Reported measurements

| formula | unit cell volume [Å³], experimental |
|---|---|
| SrCrSi4O10 (P4/ncc, Z = 4, single crystal, single-crystal X-ray diffraction) | 864 |